Compound; Symmetry; Case; measured; Method; Remark; Result
TaSbO4; Pna21; -; band gap = 3.7 eV (powder, diffuse reflectance); HSE06; -; "theoretical smallest direct band-gap energy E_g,dir 4.16 eV; theoretical energy gap including spin-orbit interaction 4.08 eV"
Sc2CdS4 thiospinel; -; single point on the r2SCAN geometry; optical gap = 2.3 eV (spinel, optical absorption); DD-r2SCANH with spin-orbit coupling; -; theoretical smallest direct band-gap energy E_g,dir 2.29 eV
ZrCa2O4; Pbam; -; -; HSE06; -; theoretical smallest direct band-gap energy E_g,dir 5.47 eV
cerium disulfide; Pnma; -; -; HSE06; -; theoretical smallest direct band-gap energy E_g,dir 1.70 eV
C7H8O2S2; P2_1/c; -; -; HSE06; -; "theoretical smallest direct band-gap energy E_g,dir 3.63 eV; theoretical energy gap including spin-orbit interaction 3.51 eV"
CeLi2Cl6; P-31c; -; -; HSE06; -; "theoretical smallest direct band-gap energy E_g,dir 3.22 eV; theoretical energy gap including spin-orbit interaction 3.14 eV"
SmRbP4O12; C2/c; -; -; r2SCAN; 4f levels left out; theoretical smallest direct band-gap energy E_g,dir 6.26 eV
CdPb2O2F2; C2/m; -; -; r2SCAN+rVV10; -; "theoretical smallest direct band-gap energy E_g,dir 2.71 eV; theoretical energy gap including spin-orbit interaction 2.51 eV"
tavorite lithium nickel fluorosulfate; -; -; -; r2SCAN+U; -; theoretical smallest direct band-gap energy E_g,dir 4.62 eV
Cu2HgGeTe2Se2; C2; -; -; HSE06; -; "theoretical smallest direct band-gap energy E_g,dir 0.42 eV; theoretical energy gap including spin-orbit interaction 0.31 eV"
C4H6N4O8; P-1; -; -; HSE06; -; "theoretical smallest direct band-gap energy E_g,dir 5.26 eV; theoretical energy gap including spin-orbit interaction 5.18 eV"
scheelite-type potassium periodate; -; -; -; PBE0; -; theoretical smallest direct band-gap energy E_g,dir 5.37 eV
gold(III) chloride; P2_1/c; -; -; MS2; -; theoretical smallest direct band-gap energy E_g,dir 1.84 eV
Ge2P2Se6; Pc; -; -; HSE06; -; "theoretical smallest direct band-gap energy E_g,dir 2.30 eV; theoretical energy gap including spin-orbit interaction 2.15 eV"
BeZnO2; I-42d; -; -; HSE06; -; "theoretical smallest direct band-gap energy E_g,dir 4.62 eV; theoretical energy gap including spin-orbit interaction 4.62 eV"
NH4CuWSe4; P1; -; -; HSE06; -; "theoretical smallest direct band-gap energy E_g,dir 2.21 eV; theoretical energy gap including spin-orbit interaction 1.72 eV; theoretical direct band gap with SOC 2.18 eV"
CsLiTiF6; Pbcn; -; -; HSE06; -; "theoretical smallest direct band-gap energy E_g,dir 7.14 eV; theoretical energy gap including spin-orbit interaction 7.12 eV"
ordered Mg0.8Cd0.2Se; R3m; -; -; r2SCAN+rVV10; -; theoretical smallest direct band-gap energy E_g,dir 2.26 eV
Ga2ZnTeS3; P1; -; -; HSE06; -; "theoretical smallest direct band-gap energy E_g,dir 2.66 eV; theoretical energy gap including spin-orbit interaction 2.59 eV; theoretical direct band gap with SOC 2.59 eV"
silver telluride; Pmmn; -; Ag2Te (P21/c): band gap = 0.01 eV; HSE06; -; "theoretical smallest direct band-gap energy E_g,dir 0.10 eV; theoretical energy gap including spin-orbit interaction 0.00 eV"
In2MgGeN4; I-42m; -; -; HSE06; -; "theoretical smallest direct band-gap energy E_g,dir 1.95 eV; theoretical energy gap including spin-orbit interaction 1.95 eV"
orthorhombic barium orthosilicate; -; -; -; r2SCAN0; -; theoretical smallest direct band-gap energy E_g,dir 7.55 eV
Zn2BiLi3O6; C2/m; -; -; HSE06; -; "theoretical smallest direct band-gap energy E_g,dir 3.21 eV; theoretical energy gap including spin-orbit interaction 3.14 eV; theoretical direct band gap with SOC 3.24 eV"
MgCrF6; P312; -; -; r2SCAN+U; -; theoretical smallest direct band-gap energy E_g,dir 1.17 eV